Crystal & Space group & Case & Functional & Remark & Result & experiment \\
\hline
WZn$_2$O$_4$ & C2/c & Zn-on-W antisite defect & r2SCAN with HSE06 band edges & further charges may be stable & full width at half maximum of the emission band at 300 K for hole capture at charge -2 0.35 eV & - \\
Ti$_2$CN & R$\bar{3}$m & - & DFT-r2SCAN & - & per-axis rms displacement of Ti atoms from equilibrium at 0 K 0.037 angstrom; per-axis rms displacement of C atoms from equilibrium at 0 K 0.049 angstrom; per-axis rms displacement of N atoms from equilibrium at 0 K 0.049 angstrom & - \\
BaLaMg17 & R3m & - & DFT-r2SCAN & - & modulus of rigidity (G) 26.5 GPa; elastic modulus 64.0 GPa; Poisson ratio 0.21; theoretical density 2.35 g/cm^3; B 36.2 GPa; A^U 0.07 & - \\
MgCuZn2O4 & I-42m & at 6 GPa & DFT-r2SCAN & - & total magnetic moment per atom 0.12 μB/atom & - \\
B2 iron rhodium & - & - & DFT-r2SCAN & - & mean CLTE (100 K) 5.5 ×10⁻⁶ K⁻¹; mean CLTE (200 K) 8.2 ×10⁻⁶ K⁻¹; mean CLTE (300 K) 8.9 ×10⁻⁶ K⁻¹; mean CLTE (400 K) 9.2 ×10⁻⁶ K⁻¹; mean CLTE (500 K) 9.4 ×10⁻⁶ K⁻¹; mean CLTE (700 K) 9.6 ×10⁻⁶ K⁻¹ & linear thermal expansion coefficient = 9.5 10⁻⁶/K (295 K, measured value quoted from Ibarra and Algarabel) \\
Zr2CrPd9 & P4/mmm & - & DFT-r2SCAN & - & normalized volume derivative of the magnetic moment, (V/M)(dM/dV) 0.55; B 174 GPa & - \\
CrMo$_3$ & Pm$\bar{3}$n & neutral Mo-on-Cr antisite defect, 32-atom host supercell & DFT-PBEsol & - & mean density of states in a window of roughly ±0.4 eV centred on E$_F$ 0.758 states/eV per atom & - \\
ScZn2 & P63/mmc & (10-11) surface, ending in half a plane of Zn over ScZn & DFT-r2SCAN & - & outward relaxation of surface Zn atoms relative to the slab center -0.31 angstrom & - \\
chalcopyrite magnesium silicon phosphide & - & +2.25% shear deformation between [100] and [001] & DFT-r2SCAN & without LO-TO splitting & maximum zone-center phonon frequency (no LO-TO splitting) 483 cm^-1 & - \\
SnZrMg & - & (001)-cut slab, around 8 Å in thickness, indices relative to the ordered structure's axes, outermost Sn exchanged for Pb & TM & - & WF 4.10 eV & - \\
Sr$_5$P$_3$F & P6$_3$/mcm & n-type conduction & r2SCAN + SOC & The undoped crystal's own electrons and holes change the coefficient by 10 μV/K or more up to 10¹⁸ per cm³ at 900 K, and the second set's often at heavier doping and lower temperature too. Those values hang on the gap, and on giving electrons and holes the same relaxation time. r2SCAN usually makes a gap too narrow. HSE06 gives these bands a gap of 1.51 eV & peak thermoelectric power factor per relaxation time at 300 K 14 ×10¹⁰ W/(m K² s); peak thermoelectric power factor per relaxation time at 600 K 23 ×10¹⁰ W/(m K² s); peak thermoelectric power factor per relaxation time at 900 K 33 ×10¹⁰ W/(m K² s) & - \\
GaPdRh$_2$ & I4/mmm & - & DFT-HSE06 & doubtful: it includes the strain energy of another functional's geometry & formation energy per atom -0.39 eV atom⁻¹ & - \\
rock-salt zirconium monosulfide & Fm$\bar{3}$m & - & DFT-r2SCAN & - & formation energy per atom -1.56 eV atom⁻¹ & - \\
AgLa$_5$S$_8$ & I$\bar{4}$ & n-type conduction & r2SCAN + SOC & - & thermopower at 600 K for a doping level of 1e+18 cm⁻³ -579 μV/K; thermopower at 600 K for a doping level of 1e+19 cm⁻³ -382 μV/K; thermopower at 600 K for a doping level of 1e+20 cm⁻³ -197 μV/K; thermopower at 600 K for a doping level of 1e+21 cm⁻³ -81 μV/K & - \\
Sn$_2$Ga$_3$IrSc$_3$ & P$\bar{6}$2m & - & DFT-r2SCAN & - & calculated bandgap 0.00 eV & - \\
AgMo$_2$O$_{13}$P$_3$ & P2$_1$/c & - & r2SCAN+U & - & average Bader volume per Ag atom 19.8 Å3; average Bader volume per Mo atom 9.9 Å3; average Bader volume per P atom 2.8 Å3; average Bader volume per O atom 15.4 Å3 & - \\